formula, space group, system, measured, method, remark, result
ZnHg2CdS4, "Cm, No. 8", -1% uniaxial strain along [100], -, DFT-LDA, -, energy relative to the unstrained structure 0.521 meV atom⁻¹; uniaxial tensile stress (negative in compression) -0.711 GPa
Zr4GeAs, "P4/mcc, No. 124", -, -, r2SCAN meta-GGA, -, main component V_zz of the EFG tensor at Zr 1.46 ×10²¹ V/m²; quadrupole asymmetry parameter for zirconium 0.70; Zr quadrupolar coupling constant C_Q (absolute value) 6.22 MHz; highest-frequency Zr NQR line 1.73 MHz; main component V_zz of the EFG tensor at Ge 13.2 ×10²¹ V/m²; quadrupole asymmetry parameter for germanium 0.00
V2CTe2, P-3m1, -, -, r2SCAN+rVV10, -, magnetic moment 0.00 μB per atom
epsilon-titanium monoxide, -, -, "TiO (B1, Fm-3m): resistivity = 285 μΩ cm (298 K)", r2SCAN meta-GGA, -, a-axis resistivity at 300 K 24 μΩ cm; ρ_c(300 K) 27 μΩ cm
BiNi2Sr5, "I4/mcm, No. 140", -, -, r2SCAN meta-GGA, -, first-neighbor distance r(Ni–Ni) 2.30 angstrom; d_NN(Sr–Ni) 3.12 angstrom; d_NN(Sr–Bi) 3.55 angstrom
Cs2Li2Cd2Te3Se, C2, -, -, PET-OMAD-S (machine-learned potential), -, cell volume per atom 31.3 Å³ per atom
Ta4NbSe10, R3m, -, -, r2SCAN+rVV10, -, worst-axis ρ_0λ 441 ×10⁻¹⁶ Ω m²; degree of spin polarization of the current 9 %
monolayer Bi2Se3 on Al(111), -, -, -, r2SCAN+rVV10, -, unrelaxed interfacial cleavage energy 0.506 J m-2; interfacial spacing 2.83 angstrom; work function Φ of the contact 4.14 eV; VL shift on addition of the two-dimensional layer 0.463 eV
MnNi4Zn5, P4/mmm, -, -, r2SCAN meta-GGA, -, C11 206 GPa; C12 76.0 GPa; C13 132 GPa; C33 161 GPa; C44 112 GPa; C66 75.1 GPa
AlCo5Mg2B2, "P4/mbm, No. 127", -, -, r2SCAN meta-GGA, -, interband ε_2 at 3 eV 9.5; interband ε_2 at 5 eV 8.1
NiP2Se6, "C2, No. 5", -, -, r2SCAN + SOC, "The undoped crystal's own electrons and holes change the coefficient by 10 μV/K or more up to 10¹⁸ per cm³ at 300 K, up to 10²⁰ at 600 K and up to 10²¹ at 900 K, and the second set's often at heavier doping and lower temperature too. Those values, of which some even have their sign reversed, hang on the gap, and on giving electrons and holes the same relaxation time. r2SCAN usually makes a gap too narrow. HSE06 gives these bands a gap of 0.56 eV", thermoelectric power of the undoped crystal along its lowest-resistivity direction at 300 K 234 uV/K; thermoelectric power of the undoped crystal along its lowest-resistivity direction at 600 K 75 uV/K; thermoelectric power of the undoped crystal along its lowest-resistivity direction at 900 K 21 uV/K; undoped Seebeck coefficient along the second-best conducting direction at 300 K 134 uV/K; undoped Seebeck coefficient along the second-best conducting direction at 600 K 54 uV/K; undoped Seebeck coefficient along the second-best conducting direction at 900 K 14 uV/K
Cu7Mn, "Fm-3m, No. 225", -, -, r2SCAN meta-GGA, -, cell volume per atom 11.9 Å³ per atom
CuEu2O4, "I4/mmm, No. 139", -, -, r2SCAN meta-GGA, -, effective mass of electrons in the (001) plane 0.60 mₑ
Co2FeTi3, "P4/mmm, No. 123", -, -, r2SCAN meta-GGA, -, bare plasma frequency ω_pl 4.35 eV; RMS Fermi velocity 4.46 ×10⁵ m/s; ρλ 12.1 ×10⁻¹⁶ Ω m²; minimum plasma frequency 4.22 eV; ħω_p (max) 4.41 eV; ρ_0λ along the best axis 11.6 ×10⁻¹⁶ Ω m²
thulium oxyiodide, "P4/nmm, No. 129", "interstitial O, in the growth that favours it most", -, r2SCAN+rVV10 with HSE06 band edges, further charges may be stable, formation energy at the VBM for charge state 0 3.40 eV; formation energy at the VBM for charge state -1 5.64 eV; formation energy at the VBM for charge state -2 8.54 eV
Ag5Mg12Ba2, "R-3m, No. 166", -, -, r2SCAN meta-GGA, -, Re(ε) at 633 nm -14; absorptive part ε_2 of the complex permittivity for 633 nm light 17
NbHf2Ge, "P4/mmm, No. 123", -, -, r2SCAN meta-GGA, -, average interband contribution to Im(ε) in the 800–2500 nm range 34
Os3Sc3Ge2B, "Pnma, No. 62", -, -, r2SCAN meta-GGA, -, mass density 10.16 g/cm³; energy above the convex hull of competing phases 124 meV atom⁻¹; cohesive energy (E_coh) 6.20 eV per atom; electronic density of states at the Fermi level N(E_F) 0.50 per eV per atom
platinum diselenide, "R-3m, No. 166", at 300 K, "PtSe2 (P-3m1): thermal conductivity = 38.9 W/(m K) (in the basal plane, 42 nm thick flake, from Eg mode, optothermal Raman), thermal conductivity = 4.6 W/(m K) (give or take 0.7, along c, at room temperature, by frequency-domain thermoreflectance, on a bulk crystal)", r2SCAN+rVV10, -, phononic part of the thermal conductivity for heat flow along the crystallographic a axis 87 W/m·K; lattice thermal conductivity along the b axis 87 W/m·K; lattice thermal conductivity κ_l in the c direction 2.4 W/m·K
2H-WSe2, P63/mmc, interstitial Zn, -, HSE06 hybrid DFT, further charges may be stable, no-phonon line energy for hole trapping by the defect in charge state 0 0.90 eV; structural relaxation energy after a defect of charge 0 captures a hole 0.02 eV; luminescence band maximum for radiative capture of a hole by the defect with charge 0 0.87 eV; PL band width W(300 K) for hole capture by the 0 state 0.08 eV
Bi4Ag3La3, "I-43d, No. 220", -, -, EV93, -, CBM effective mass 0.30 mₑ
ZnPdRhMg(110) slab, "F-43m, No. 216", 4.3 Å film, -, r2SCAN meta-GGA, -, E_vac − E_F 4.25 eV
Cd2SeS, "I-42d, No. 122", -, -, r2SCAN+rVV10, -, mean phonon frequency ⟨ω⟩ for Cd atoms 99 cm^-1; mean phonon frequency ⟨ω⟩ for Se atoms 150 cm^-1; mean phonon frequency ⟨ω⟩ for S atoms 249 cm^-1
Cd2Sb3Br, "C2/c, No. 15", -, -, r2SCAN+rVV10, -, energy above hull (E_hull) 20 meV atom⁻¹; cohesive energy (E_coh) 2.37 eV per atom; mass density 5.78 g/cm³; E_form (SOC) -0.281 eV per atom